Computed values

1. Y2B in R-3m, on the lattice of Y2C: DFT (PBE) calculated band-gap energy 0.00 eV
2. ZnIn<sub>2</sub>Se<sub>4</sub> (zinc indium selenide) in P2<sub>1</sub>/m: HSE06+D3 calculated band-gap energy 1.79 eV; vs measured: ZnIn2Se4 (defect chalcopyrite, I-4): band gap = 1.82 eV (298 K)
3. β-Sn3N4 in P63/m, (0001) surface, 6.9 Å film: DFT (PBEsol) calculated band-gap energy 0.22 eV; vs measured: bulk Sn3N4 (Fd-3m): band gap = 1.6 eV (powder, soft X-ray absorption and emission spectroscopy)
4. BaGa2SnSe6 in P1: HSE06 hybrid DFT calculated band-gap energy 2.52 eV; vs measured: BaGa2SnSe6 (trigonal, R3): band gap = 1.95 eV
5. FeNiB in Fmmm, biaxial ε<sub>∥</sub> = -1%, (010) plane: DFT-LDA calculated band-gap energy 0.00 eV
6. Tl<sub>3</sub>TaS<sub>4</sub> in I-43m: HSE06 hybrid DFT calculated band-gap energy 3.29 eV; vs measured: band gap = 2.6 eV
7. CsSbTeO<sub>6</sub> in Imma: DFT (PBEsol) calculated band-gap energy 0.91 eV
8. WMoSe4, sheet, +2.4% uniaxial strain along a shortest lattice vector, other dimensions held: DFT (PBEsol) calculated band-gap energy 1.46 eV